Calculated properties

LaHgO₂Br (space group P2₁/m)
functional: r2SCAN shifted to the HSE06 gap
refractive index at long wavelengths: 2.10
electronic permittivity: 4.40
refractive index at 589 nm: 2.16
birefringence at long wavelengths: 0.094
birefringence at 589 nm: 0.106
Abbe number: 26

Eu₂In (space group Pnma), (100) face, top layer Eu, then Eu
functional: r²SCAN
work function: 2.21 eV

C12H12Dy2N2O16 (space group P-1)
functional: r2SCAN+rVV10
remark: 4f levels left out
gap slope with pressure: -130 meV/GPa
computed gap slope with log volume: 3.49 eV
computed least direct gap slope with log volume: 3.75 eV
hydrostatic bulk modulus: 26.8 GPa

Zr₄CuAs (space group P4/mcc)
functional: r²SCAN
colour CIELAB (L*): 81
colour CIELAB (a*): -2
colour CIELAB (b*): 8
colour CIELAB (C*): 9

RuAl(110) contact to SnSe monolayer
functional: r2SCAN+rVV10
remark: the sheet didn't stay whole
unrelaxed work of separation: 3.011 J/m²
spacing: 2.208 Å
work function of the contact: 4.859 eV
change of vacuum level on adding the sheet: -0.518 eV

Ga₂GeO₅ (space group Pnnm)
functional: HSE
electronic permittivity: 3.14
refractive index: 1.77
birefringence: 0.016
reflectance below the gap: 0.077
electronic polarisability: 9.76 Å³ per formula unit

Ga4Al3N5AsP (space group Cm)
functional: r2SCAN+D3(BJ)
remark: doubtful: it includes the strain energy of another functional's geometry
energy of mixing from Ga4Al3N5P2 and Ga4Al3N5As2 in the Cm structure: 1.890 meV/atom

D023 zirconium trialuminide (space group I4/mmm)
functional: r²SCAN
volume: 17.2 Å³/atom
observed: volume 17.28 Å³/atom (diffraction)

La₂Ni₃As (space group Fmmm)
functional: r²SCAN
absorption of a small sphere in water (400 to 700 nm): 19 μm²/μm³
absorption of a small sphere in water (700 to 1350 nm): 4.4 μm²/μm³

Sc₄PbC₂Bi (space group P6̄m2)
functional: r²SCAN
unscreened plasma energy of free electrons: 4.39 eV
least unscreened plasma energy over polarisations: 0.89 eV
lowest plasmon: 13.82 eV
sunlight absorbed by an opaque piece: 46 %
width of hyperbolic range: 0.31 eV

Fe₂Co₂Al (space group R3̄m), double counting: fixed, bands: pbesol, kelvin: 600
functional: PBEsol+DMFT at 600 K with a fixed double counting, paramagnetic
paramagnet's gap by DMFT: 0.0 eV
paramagnet's largest lasting local moment along one axis by DMFT: 2.53 μB
largest instantaneous local moment along one axis by DMFT: 2.75 μB

Rb2CuRhCl6 (space group Fm-3m)
functional: r²SCAN
bulk modulus: 44 GPa

U₂Mo₃Si₄ (space group P2₁/c), (010) face, top layer UMo, then Si
functional: r²SCAN
outer atoms move out from slab middle (Mo): -0.38 Å
outer atoms move out from slab middle (U): 0.14 Å

lithium uranate (Li₂UO₄) (space group Pnma)
functional: r²SCAN
rms displacement along one axis at 298 K (Li): 0.147 Å
rms displacement along one axis at 298 K (U): 0.065 Å
rms displacement along one axis at 298 K (O): 0.094 Å

ZrTi₂Si (space group Cmcm)
functional: r²SCAN
mean Bader basin volume (Zr): 17.9 Å³
mean Bader basin volume (Ti): 14.6 Å³
mean Bader basin volume (Si): 23.8 Å³

Zr₂AuZn₂ (space group P4/mbm)
functional: r²SCAN
plasma frequency: 2.71 eV
rms Fermi velocity: 3.00 ×10⁵ m/s
resistivity times mean free path: 21.6 ×10⁻¹⁶ Ω m²
lowest plasma frequency: 2.09 eV
highest plasma frequency: 3.64 eV
resistivity times mean free path along best axis: 12.4 ×10⁻¹⁶ Ω m²

Ge₂WF₈ (space group P1̄)
functional: r2SCAN+U+rVV10
mean on site force constant (Ge): 172 N/m
mean on site force constant (W): 596 N/m
mean on site force constant (F): 126 N/m

Mg₆CoO₈ (space group Fm3̄m)
functional: r2SCAN+U and HSE06
highest polar longitudinal frequency: 700 cm-1

SrCuP (space group P63/mmc)
functional: r²SCAN
rms displacement at 298 K (Sr, c): 0.087 Å
rms displacement at 298 K (Sr, perpendicular to c): 0.086 Å
rms displacement at 298 K (Cu, c): 0.093 Å
rms displacement at 298 K (Cu, perpendicular to c): 0.088 Å
rms displacement at 298 K (P, c): 0.097 Å
rms displacement at 298 K (P, perpendicular to c): 0.074 Å

Ga4AlAs3Sb2 (space group R3m), -1.2% biaxial strain in the (10-10) plane
functional: PET-OMAD-S+D3(BJ) (machine-learned potential)
lowest optical phonon at the zone centre (negative if imaginary): 30.94 cm⁻¹

W₂SiC (space group Imm2)
functional: GGA-PBEsol
density of states within about 0.2 eV of the Fermi level: 0.287 states/eV per atom
mean Fermi velocity: 4.525 10⁵ m/s
shear modulus (Hill average): 132.0 GPa
Young's modulus (Hill average): 335.3 GPa
Poisson's ratio (Hill average): 0.270
longitudinal speed of sound in a polycrystal: 5.574 km/s

SrIn2S4 (space group I422)
functional: rev-vdW-DF2
volume: 26.0 Å³/atom
observed: SrIn2S4 (Fddd): volume 25.66 Å³/atom (diffraction)

Zr₂AlSi₂ (space group Immm)
functional: LDA
density of states within about 0.2 eV of the Fermi level: 0.435 states/eV per atom

Fe₂RhB₂ (space group P4/mbm)
functional: r²SCAN
remark: the magnetic order is undecided
largest atomic moment: 2.54 μB
magnetisation: 1.39 T
size of the spin polarisation at Fermi level: 41 %
lead of parallel spins over the best other order: 2 meV per magnetic atom

amorphous Ta51Al31Zr18 oxide
functional: r2SCAN+rVV10
remark: a learned potential made the glass
mean Born charge (Al): 3.17 e
mean Born charge (O): -2.30 e
mean Born charge (Ta): 5.68 e
mean Born charge (Zr): 5.08 e

AgSn₂SbTe₄ (space group P2/m)
functional: r2SCAN+rVV10
volume: 29.5 Å³/atom

Ni(NH3)4(SCN)2 (space group C2/m)
functional: HSE
computed least direct gap: 5.10 eV

Ba₂Zn₃ (space group Immm), zinc diffusion via vacancies, path: the easiest
functional: r2SCAN on a learned potential's paths
migration barrier: 0.69 eV

Sc3CuAl2 (space group P4/mmm)
functional: r²SCAN
energy of formation: -0.41 eV/atom

Sr2AgIn6 (space group P-3m1)
functional: r²SCAN
states at the Fermi level per eV per atom of its element (Sr 4d): 0.47
states at the Fermi level per eV per atom of its element (Ag 4d): 0.080
states at the Fermi level per eV per atom of its element (In 5s): 0.075
states at the Fermi level per eV per atom of its element (In 5p): 0.38

AcRhSiN (space group P4/nmm)
functional: r²SCAN
mean interband ε2 from 800 to 2500 nm: 10

HfNbNiGe2 (space group C2/m)
functional: r²SCAN
electrons per atom (filled shells, Hf 5d): 3.2
band centre from the Fermi level (filled shells, Hf 5d): -2.92 eV
electrons per atom (filled shells, Nb 4d): 4.4
band centre from the Fermi level (filled shells, Nb 4d): -2.32 eV
electrons per atom (filled shells, Ni 3d): 8.9
band centre from the Fermi level (filled shells, Ni 3d): -2.49 eV